Computed values

r2SCAN+D3(BJ) run on cinnabar-type HgSe, biaxially strained by +1.5% in the (10-10) plane finished: computed band gap Eg = 1.09 eV; vs measured: unstrained HgSe (F-43m): band gap = 0.0 eV (zero-gap material)
r2SCAN+SOC run on IrPdSi2 (P4/mmm) finished: computed band gap Eg = 0.00 eV
r2SCAN+D4 run on H4SeO3I2 (P1) finished: computed band gap Eg = 1.94 eV
r2SCAN+rVV10 run on Ag3TeCl (R3) finished: computed band gap Eg = 1.15 eV
DFT-r2SCAN run on ScGaAl2N4 (P-42m), biaxially strained by +1.2% in the (001) plane finished: computed band gap Eg = 3.54 eV
DFT-HSE06 run on Ba3(BO3)(PO4) (P63mc) finished: computed band gap Eg = 5.00 eV
DFT-PBEsol run on CoAl3 (P4/mmm) finished: computed band gap Eg = 0.00 eV
DFT-HSE06 run on Na2UO4 (Cmmm) finished: computed band gap Eg = 4.01 eV
DFT-HSE06 run on rhombohedral Ba2BiTaO6 finished: computed band gap Eg = 3.58 eV; vs measured: Ba2BiTaO6 (R-3): band gap = 3.2 eV (film, 40 nm, optical absorption)
GW (G0W0@PBE) run on InAlP2 (P3m1), +1.6% biaxial strain in the (0001) plane finished: computed band gap Eg = 2.16 eV; vs measured: Al0.5In0.5P (alloy, F-43m): smallest direct gap = 2.69 eV (film, 5 K)
DFT-PBE run on ordered Sc0.75Al0.25N (I4/mmm) finished: computed band gap Eg = 0.41 eV
DFT-r2SCAN run on LiEuSb (Pnma) finished: computed band gap Eg = 0.00 eV
DFT-r2SCAN run on WOsB4 (Pmmn) finished: computed band gap Eg = 0.00 eV
r2SCAN+rVV10 run on NaCuS (Cmcm) finished: computed band gap Eg = 1.79 eV
G0W0 with spin-orbit coupling run on Na2S2O7 (C2) finished: computed band gap Eg = 9.40 eV
DFT-PBEsol run on B2NP (P3m1), sheared by +1.8% between the [11-20] and [1-100] axes finished: computed band gap Eg = 0.00 eV
DFT-HSE06 run on Cs4BaAs2 (P42/mcm) finished: computed band gap Eg = 1.09 eV
DFT-HSE06 run on BaAg2PbS3 (P2_1/m) finished: computed band gap Eg = 2.04 eV
DFT-r2SCAN run on CaCO3 (R3m) finished: computed band gap Eg = 4.89 eV
DFT-r2SCAN run on TaNb2GaB4 (P-6m2) finished: computed band gap Eg = 0.00 eV
DFT-PBEsol run on ordered Si0.5Ge0.5 (010) (C2/c), 11.8 Å layer with hydrogen surface passivation finished: computed band gap Eg = 0.86 eV; vs measured: Si0.5Ge0.5 (alloy, amorphous): optical gap = 1.45 eV (film, hydrogenated a-Si,Ge:H, about 50 at.% Ge, glow discharge, Tauc plot)
DFT-HSE06 run on Ba2OTe (C2/c) finished: computed band gap Eg = 2.94 eV; vs measured: Ba2OTe (P4/nmm): optical gap = 2.93 eV (for light polarised perpendicular to c, at an unstated temperature, by optical absorption, on a thin flake of a single crystal)
DFT-HSE06 run on LiPbP (P6_3mc) finished: computed band gap Eg = 0.23 eV
WC run on LiF (Fm-3m), +0.5% uniaxial strain along [001] finished: computed band gap Eg = 9.08 eV; vs measured: unstrained LiF (Fm-3m): band gap = 13.7 eV (single crystal, optical absorption)